DFT results

Cd5Cu (space group P4/mmm) / HSE06 hybrid DFT (remark: doubtful: it relaxed to a cell whose proportions differ from the given one's by over 8%) / wavenumber of the lowest-lying optical phonon at the Brillouin zone centre (negative if imaginary): 35.36 cm^-1
TaRh4Pt7 (space group P-1) / r2SCAN meta-GGA / partial DOS of Ta 5d states at EF per eV and Ta atom: 0.35 / partial DOS of Rh 4d states at EF per eV and Rh atom: 1.74 / partial DOS of Pt 5d states at EF per eV and Pt atom: 0.95
MgAl2Se4 (space group I-4) / Hartree-Fock / volume per atom: 27.4 Å³ per atom
SrSnV2O8 (space group C2/c), V vacancy, in the growth that favours it most / r2SCAN with HSE06 band edges / formation energy with the Fermi level at midgap: 6.42 eV
K3AmO4 (space group P2/c) / r2SCAN shifted to the HSE06 gap / n∞: 1.99 / electronic contribution to the dielectric constant: 3.94 / n(589 nm): 2.32 / Δn (long-wavelength limit): 0.317 / Δn at 589 nm: 0.861 / direct absorption edge (α = 1 μm⁻¹): 2.29 eV
Cs4RbTlBi2 (space group P-6m2) / HSE06 hybrid DFT / calculated VBM–CBM gap: 0.00 eV
Sr4Bi2S (space group I4/mmm) / HSE06 hybrid DFT / volume per atom: 37.9 Å³ per atom
Sc4Sb2AsP (space group P2/m) / r2SCAN meta-GGA / shear modulus: 49.5 GPa / elastic modulus (E): 124 GPa / Poisson ratio: 0.25 / ρ: 4.91 g/cm³ / bulk modulus −V(∂P/∂V): 82.6 GPa / elastic anisotropy index Aᵁ: 0.61
hafnium tin carbide MAX phase / DFT-LDA / average DOS within approximately ±0.2 eV of the Fermi level: 0.373 states/eV per atom
SrMg2RhZn (space group P4/mmm) / r2SCAN meta-GGA / electron occupation of the 4d subshell per rhodium atom: 9.1 / centroid of the occupied Rh 4d PDOS (EF = 0): -2.42 eV / electron occupation of the 3d subshell per zinc atom: 10 / centroid of the occupied Zn 3d PDOS (EF = 0): -6.90 eV
NbCdI4 (space group C2/m) / DFT-LDA / calculated VBM–CBM gap: 0.00 eV
MgVO3 (space group Cmcm), Mg–V antisite pair, charge: 0 / r2SCAN+U / defect formation energy E_form of a closely spaced antisite pair: 3.73 eV
BeCdGe2As4 (space group I-4), electrons / r2SCAN + SOC (remark: The undoped crystal's own electrons and holes change the coefficient by 10 μV/K or more up to 10¹⁹ per cm³ at 900 K, and the second set's often at heavier doping and lower temperature too. Those values hang on the gap, and on giving electrons and holes the same relaxation time. r2SCAN usually makes a gap too narrow. HSE06 gives these bands a gap of 0.91 eV) / thermopower at 600 K for a doping level of 1e+18 cm⁻³: -460 μV/K / thermopower at 600 K for a doping level of 1e+19 cm⁻³: -277 μV/K / thermopower at 600 K for a doping level of 1e+20 cm⁻³: -120 μV/K / thermopower at 600 K for a doping level of 1e+21 cm⁻³: -72 μV/K
Hg2SiSe4 (space group I-42m) / r2SCAN+D4 / calculated VBM–CBM gap: 1.15 eV
Sc6RhTe2(10-10) slab (space group P-62m), Sc-terminated, with Te beneath / r2SCAN meta-GGA / outward displacement of the outermost Sc atoms relative to the slab centre: -0.24 angstrom
BeMnTe2 (space group I-42d) / PBEsol+SOC (remark: not the ground state) / largest local spin magnetic moment μ_spin: 4.276 μ_B / maximum absolute local orbital moment: 0.028 μ_B
HfZr2NiRh2Al3 (space group Amm2) / r2SCAN meta-GGA / ⟨V_Bader⟩(Hf): 14.0 Å3 / ⟨V_Bader⟩(Zr): 13.9 Å3 / ⟨V_Bader⟩(Ni): 24.6 Å3 / ⟨V_Bader⟩(Rh): 25.7 Å3 / ⟨V_Bader⟩(Al): 10.5 Å3
RbLaZnTe3 (space group Cmcm) / r2SCAN+rVV10 / volume per atom: 36.2 Å³ per atom
potassium triniobate (space group Pmmn) / r2SCAN meta-GGA / me* along a: 0.60 m₀ / electron effective mass along the b axis: 0.89 m₀
AlVO3 (space group C2/m), FM configuration / DFT (PBEsol) / calculated VBM–CBM gap: 0.00 eV
Zr2PtAl2 (space group P4/mbm) / r2SCAN meta-GGA / partial DOS of Zr 4d states at EF per eV and Zr atom: 0.48 / partial DOS of Pt 5d states at EF per eV and Pt atom: 0.081 / partial DOS of Al 3p states at EF per eV and Al atom: 0.21
potassium tetrafluoroaurate(III) (space group P4/mmm) / r2SCAN meta-GGA / average DOS within approximately ±0.2 eV of the Fermi level: 0.155 states/eV per atom
Cs2KAg2F7 (space group I4/mmm) / r2SCAN meta-GGA / electric field gradient Vzz at Cs: -0.70 ×10²¹ V/m² / (Vxx − Vyy)/Vzz at the Cs site: 0.00 / Cs quadrupolar coupling constant CQ (absolute value): 0.058 MHz / highest NQR transition frequency for Cs: 0.012 MHz / electric field gradient Vzz at K: 0.09 ×10²¹ V/m² / (Vxx − Vyy)/Vzz at the K site: 0.00
Au2AgZn (space group P4mm) / r2SCAN meta-GGA / resistivity–mean free path product in the basal plane: 9.124 10⁻¹⁶ Ω m² / product of resistivity and electron mean free path along the c direction: 10.24 10⁻¹⁶ Ω m²
C16H12MnN8 (space group C2/c) / r2SCAN+rVV10 / mean on-site interatomic force constant (IFC) for Mn: 120 N/m / mean on-site interatomic force constant (IFC) for C: 833 N/m / mean on-site interatomic force constant (IFC) for N: 618 N/m / mean on-site interatomic force constant (IFC) for H: 228 N/m
Cu2Mg11O13 (space group C2/m), T/K = 600 / r2SCAN meta-GGA / lattice thermal conductivity: 7.6 W/m·K / isotope-pure lattice thermal conductivity (LTC): 7.6 W/m·K / lattice thermal conductivity at a crystallite size of 100 nm: 5.9 W/m·K / phonon thermal diffusivity: 1.8 mm²/s / isochoric heat capacity per unit volume: 4.10 MJ/(m³ K) / anharmonic phonon linewidth as a percentage of phonon frequency (weighted by heat capacity): 3.1
MnNiCu2 (space group I-4m2) / r2SCAN meta-GGA / m(Mn): 3.73 μ_B / m(Ni): 0.50 μ_B
Ba4ZrN4(011) slab (space group P-1), Ba-terminated, with Ba and N beneath, from the bulk band edges / r2SCAN meta-GGA (remark: The ionisation energy lies outside the usual range, so it may be wrong) / surface EA: 0.38 eV
ilmenite-type ZnSiO3 (space group R-3), at 5 GPa / PET-OMat-S (machine-learned potential) / volume per atom: 9.1 Å³ per atom [measured: ZnSiO3 (C2/c) at ambient pressure: volume = 11.05 Å³/atom (diffraction)]
Sr2ZnP2 (space group Ibam), T/K = 600 / r2SCAN+rVV10 / grain-interior phonon thermal conductivity parallel to a at 100 nm grain size: 1.2 W/m·K / lattice contribution to the thermal conductivity along b within one grain of size 100 nm: 0.98 W/m·K / lattice contribution to the thermal conductivity along c within one grain of size 100 nm: 1.3 W/m·K
Ni3Sn2 (space group Pnma) / r2SCAN meta-GGA / ⟨V_Bader⟩(Ni): 12.6 Å3 / ⟨V_Bader⟩(Sn): 18.2 Å3
Y4C3 (space group I-43d) / HSE06 + SOC / intrinsic Seebeck coefficient at 600 K: 151 μV/K / intrinsic Seebeck coefficient at 900 K: 177 μV/K